Simulation summary

Task: estimate the isotropic Eliashberg theory in r2SCAN result for SSiY$_2$ (I4$_1$/amd).
Answer: isotropic Eliashberg T$_c$ (r2SCAN) 0.0 K

Task: estimate the r²SCAN result for Ni$_3$PTa$_2$ (P6$_3$/mmc).
Answer: net spin moment 0.4 μB per atom

Task: estimate the HSE06@PBE result for ordered AlSe$_{0.5}$S$_{0.5}$ (P$\bar{6}$m2).
Answer: calculated VBM–CBM gap 1.9 eV

Task: estimate the r²SCAN result for KTi4C2O3 (P63/mmc).
Answer: ΔE$_f$ -2.0 eV per atom

Task: estimate the PBE result for HgTe (F$\bar{4}$3m).
Answer: volume 37 A^3/atom
Experimentally, it has a volume of 34.01 Å³/atom (diffraction).

Q: What does r²SCAN give for BaCFO$_3$Rb (P$\bar{6}$m2)?
A: The net spin moment is 0.0 μB per atom.

Task: estimate the VASP (PBEsol with hybrid band edges) result for CuI-based alloy (CuBr fraction: 20%, dopant: Li, doping level: 10^16.5/cm³, growth temp.: 350 °C, anion share: 0.74).
Answer: log10 of the p-type carrier density in 1/cm³ 18.83 and log10 of the number of compensating elementary charges per cm³ 18.46

Q: What does PBEsol give for diamond-cubic Ge ((001) plane strained biaxially by +1.5%, remaining dimensions unchanged) (remark: doubtful)?
A: The DOS near E$_F$ (about ±0.2 eV) is 0.027 states/eV per atom.

Task: estimate the r²SCAN result for Al$_4$Si$_2$Sr$_3$ (P$\bar{3}$m1).
Answer: volume 26 A^3/atom

Q: What does r²SCAN give for wurtzite AlN (P63mc)?
A: The electron effective mass is 0.29 m_0.

Task: estimate the r²SCAN result for TiNiAs (F-43m).
Answer: compression modulus 157 GPa

Task: estimate the r²SCAN result for Cl$_2$O$_4$Sr (C2).
Answer: mass density 3.24 g cm⁻³ and E$_{coh}$ per atom 3.06 eV per atom
Experimentally, Cl2O4Sr (phase not stated) has a density of 3.23 g/cm³ (298 K).

Task: estimate the r²SCAN result for Ba$_2$O$_6$SbTa (R3).
Answer: volume 16 A^3/atom

Task: estimate the HSE06 result for rosiaite-type O$_6$PbSb$_2$.
Answer: ΔE$_f$ -1.4 eV per atom

Task: estimate the r²SCAN result for Nd2Ti2O7 (I4/mmm).
Answer: static k value 27
As measured, Nd2Ti2O7 (P21) has a static permittivity of 36 (ceramic, microwave).

Task: estimate the MACE-MPA-0+D3(BJ) (machine-learned potential) result for BGaPSb (P3m1).
Answer: lowest zone-center optical phonon frequency (negative if imaginary) 81.00 cm^-1